crystal & symmetry & method & result & observed \\
\hline
trigonal AlB$_2$N$_2$P & P3m1 & HSE06+D3(BJ) & elastic constant C33 48.10 GPa; elastic constant C44 3.43 GPa; Poisson's ratio (Hill average) 0.268 & - \\
tetragonal niobium sulfide (Nb$_3$S$_2$) & I4/mmm & vdW-DF2 & elastic constant C33 46.78 GPa; elastic constant C44 10.71 GPa; Poisson's ratio (Hill average) 0.256 & - \\
zinc-blende CuCl & F-43m & DFT (LDA) & elastic constant C33 83.7 GPa; elastic constant C44 18.3 GPa; elastic constant C66 18.3 GPa & C44 13.6 GPa (single crystal, 300 K) \\
InAl3N4 & R3m & DFT-r2SCAN & elastic constant C33 426.5 GPa; elastic constant C44 80.91 GPa; Poisson's ratio (Hill average) 0.273; Vickers hardness (empirical estimate) 15.19 GPa; longitudinal speed of sound in a polycrystal 8.464 km/s; transverse speed of sound in a polycrystal 4.732 km/s & - \\